Simulation summary

* PtFe2Ni5 (Cmmm): PBEsol density of states within about 0.2 eV of the Fermi energy 1.056 states/eV per atom, spin polarization near EF -64.33 %, maximum local spin moment 2.870 μ_B, spin-orbit-induced magnetic anisotropy energy (positive for an easy axis) -0.202 meV/atom, MAE per unit volume (positive for easy-axis anisotropy) -2.860 MJ/m³, mL (most magnetic element) 0.069 μ_B
* CuO (F-43m, no. 216), uniaxially strained by +2.4% along [110], zero transverse strain: HSE06 (remark: doubtful: the cells may differ in a second way, such as a distortion that only some of them made, so their differences needn't come from the stated change) density of states within about 0.2 eV of the Fermi energy 0.837 states/eV per atom, elastic strain energy 3.469 meV/atom, σ (uniaxial, tension positive) 3.814 GPa
* GaMg2Ge (R3m, no. 160): HSE06 density of states within about 0.2 eV of the Fermi energy 0.328 states/eV per atom, average electron speed at the Fermi level 9.257 10⁵ m/s
* gamma′-Ni3Al, -1% isotropic strain within the (001) plane: AM05 density of states within about 0.2 eV of the Fermi energy 0.943 states/eV per atom, average electron speed at the Fermi level 2.334 10⁵ m/s, spin polarization near EF -35.34 %, maximum local spin moment 0.234 μ_B [observed: unstrained Ni3Al (cubic Cu3Au type (L1_2), Pm-3m): ordered moment 0.075 μB (for Ni, magnetisation)]
* SrRu2Si2 (I4/mmm, no. 139): OFR2 density of states within about 0.2 eV of the Fermi energy 0.418 states/eV per atom
* Pd3In (Pm-3m, no. 221), +1.5% (111) biaxial strain, out-of-plane dimension fixed: r2SCAN+SOC density of states within about 0.2 eV of the Fermi energy 0.739 states/eV per atom, average electron speed at the Fermi level 3.749 10⁵ m/s, elastic strain energy 7.729 meV/atom, mean in-plane stress σ∥ (positive = tensile) 4.944 GPa
* ordered Ba0.5Ca0.5CuP (P-3m1, no. 164): LDA density of states within about 0.2 eV of the Fermi energy 0.203 states/eV per atom
* RuPt6Ag3 (P3m1, no. 156): PBEsol density of states within about 0.2 eV of the Fermi energy 0.975 states/eV per atom
* (010) Sr4Ag surface (Fdd2, no. 43), thickness t = 7.5 Å: HSE06 density of states within about 0.2 eV of the Fermi energy 0.731 states/eV per atom
* ZnAg (R-3m, no. 166), lattice fixed to that of AuAg: r2SCAN+D3(BJ)-ATM+SOC density of states within about 0.2 eV of the Fermi energy 0.275 states/eV per atom, average electron speed at the Fermi level 12.67 10⁵ m/s
* Ti2Se (P63/mmc, no. 194): WC density of states within about 0.2 eV of the Fermi energy 0.608 states/eV per atom
* TiTaNb2C2 (P3m1, no. 156): WC density of states within about 0.2 eV of the Fermi energy 0.723 states/eV per atom
* ordered Ta0.5Nb0.5Mo (Pmmm, no. 47), -3% isotropic strain within the (010) plane: r2SCAN density of states within about 0.2 eV of the Fermi energy 0.650 states/eV per atom, average electron speed at the Fermi level 7.086 10⁵ m/s, elastic strain energy 29.43 meV/atom, mean in-plane stress σ∥ (positive = tensile) -9.666 GPa
* ZrNi2In5 (I4/mmm, no. 139): PBEsol density of states within about 0.2 eV of the Fermi energy 0.368 states/eV per atom
* LaPd3Ge (Imma): vdW-DF-cx density of states within about 0.2 eV of the Fermi energy 0.546 states/eV per atom
* Ba2Ni2In (R-3m, no. 166): MGGAC density of states within about 0.2 eV of the Fermi energy 0.923 states/eV per atom